Calculated properties

| Crystal | Symmetry | Case | measured | Method | Remark | Sommerfeld coefficient [mJ/(mol K²)] |
|---|---|---|---|---|---|---|
| CaNi₃ | R3̄m | - | Sommerfeld coefficient = 36.28 mJ/(mol K²) (with spin fluctuations fitted by a separate term, at a low temperature, by heat-pulse relaxation calorimetry, on a single crystal) | PBEsol+DMFT | - | 25.332 |
| RuFe₈ | I4/mmm | - | - | PBEsol+DMFT | - | 69.633 |
| D022 NbPd₃ | I4/mmm | -3% equibiaxial strain in (110) | - | PBEsol+DMFT | - | 5.100 |
| Ni₃InSnS₂ | R3̄m | - | - | PBEsol+DMFT | - | 7.385 |
| ordered W₁.₅Mo₀.₅Si | Fmm2 | - | - | PBEsol+DMFT | - | 4.578 |
| RuAlC | P2₁/m | - | - | PBEsol+DMFT | - | 1.767 |
| VPd₂Ge | I4/mmm | - | - | PBEsol+DMFT | not the ground state | 36.656 |
| Co₂PtNi₈ | C2/m | - | - | PBEsol+DMFT | - | 226.1 |
| MoTa₂Se₄ | C2/m | - | - | PBEsol+DMFT | - | 9.947 |
| MnIr₅ | Cmmm | (010) surface, 17.0 Å thin film | - | PBEsol+DMFT | - | 33.042 |
| Nb₂SnC | Cmcm | - | Nb2SnC (MAX phase, P63/mmc): Sommerfeld coefficient = 3.148 mJ/(mol K²) (low-temperature heat capacity) | PBEsol+DMFT | - | 4.184 |
| corundum-type Ti₂O₃ | R3̄c | - | - | PBEsol+DMFT | - | 6.845 |
| CoPd₂Pt | R3m | - | - | PBEsol+DMFT | - | 72.32 |
| Ti4SnN2O | P-6m2 | - | - | PBEsol+DMFT | - | 12.456 |
| MgCoIrSn | F4̄3m | -3% equibiaxial strain in (110) | - | PBEsol+DMFT | - | 10.600 |
| BaRuP | P4/nmm | - | - | PBEsol+DMFT | - | 4.854 |
| Ru₅Co₂ | R3̄m | - | - | PBEsol+DMFT | - | 43.449 |
| VHf₂S₆ | P3̄1m | - | - | PBEsol+DMFT | - | 42.228 |
| SrCaPd₂CuGe₃ | P1 | ε_[001] = -1%, uniaxial | - | PBEsol+DMFT | - | 10.200 |
| YNi2B2 | Fddd | - | - | PBEsol+DMFT | - | 6.370 |
| TaCo₆Ti₅ | Cmmm | under an applied pressure of 10 GPa | - | PBEsol+DMFT | - | 55.80 |
| Co₂PtNi | I4/mmm | -3% equibiaxial strain in (100) | - | PBEsol+DMFT | - | 75.64 |
| Mo₃Cr | P4/mmm | (110) surface, 8.7 Å thin film | - | PBEsol+DMFT | - | 12.860 |
| TiBi | P4/nmm | - | - | PBEsol+DMFT | - | 3.976 |
| BaY₃Ru | Pmma | - | - | PBEsol+DMFT | - | 9.785 |
| Pt₄NiCo₅ | Cmmm | - | - | PBEsol+DMFT | - | 250.8 |
| NiAg₂Cu₄ | Cm | - | - | PBEsol+DMFT | - | 8.575 |
| HfZrIr₂Co₂In₂ | P4̄m2 | - | - | PBEsol+DMFT | - | 46.288 |
| RuPt₃ | P4/nmm | - | - | PBEsol+DMFT | - | 15.056 |
| Ca₂Rh₃Al | R3̄m | - | - | PBEsol+DMFT | - | 6.660 |
| Ti₃AsN | P6₃/mmc | - | - | PBEsol+DMFT | - | 17.735 |
| NbN | Cmcm | - | NbN (phase not stated): Sommerfeld coefficient = 2.6 mJ/(mol K²) (low-temperature specific heat) | PBEsol+DMFT | - | 1.526 |